| compound | space group | system | experiment | method | volume [Å³/atom] |
|---|---|---|---|---|---|
| PdCuP | F-43m | - | - | r2SCAN | 14.5 |
| In<sub>4</sub>GaAs<sub>4</sub>Sb | I-4m2 | +1.5% biaxial strain in the (001) plane | - | PET-OMAD-S (machine-learned potential) | 28.6 |
| CaScO(BO<sub>3</sub>) | Pnma | - | volume 11.65 Å³/atom (296 K, diffraction) | r2SCAN | 11.5 |
| NiCo2(PO4)2 | C2/m | - | - | r2SCAN+U | 9.8 |
| orthorhombic UPb2S4 | Pbam, orthorhombic | - | - | r2SCAN+rVV10 | 26.5 |
| LaB<sub>2</sub>C<sub>2</sub> | P4/mbm | - | volume 11.55 Å³/atom (diffraction) | r2SCAN | 11.6 |
| BaAgNiAl<sub>5</sub> | C2/m | - | - | PBEsol | 19.1 |
| Al3P2As | Imm2 | +0.5% biaxial strain in the (100) plane | - | optB88-vdW | 21.8 |
| FeCuSi | Cmcm | at 4 GPa | - | PBEsol | 10.9 |
| La<sub>3</sub>ZrAs<sub>4</sub> | Cmmm | - | - | r2SCAN+rVV10 | 26.6 |
| LaPd<sub>2</sub> | Fd-3m | - | - | optPBE-vdW | 20.6 |
| BaPdAgBiSb | P4/nmm | 1 + 1 superlattice | - | PET-MAD-S 1.6 (machine-learned potential) | 26.7 |
| WMoIrCo | Pmmm | - | - | r2SCAN | 13.9 |
| MoW<sub>2</sub>N<sub>6</sub> | C222 | - | - | optB88-vdW | 21.1 |
| BaZrN<sub>2</sub> | P4/nmm | - | - | r2SCAN | 18.4 |
| ScPtP | Pnma | - | - | r2SCAN | 15.8 |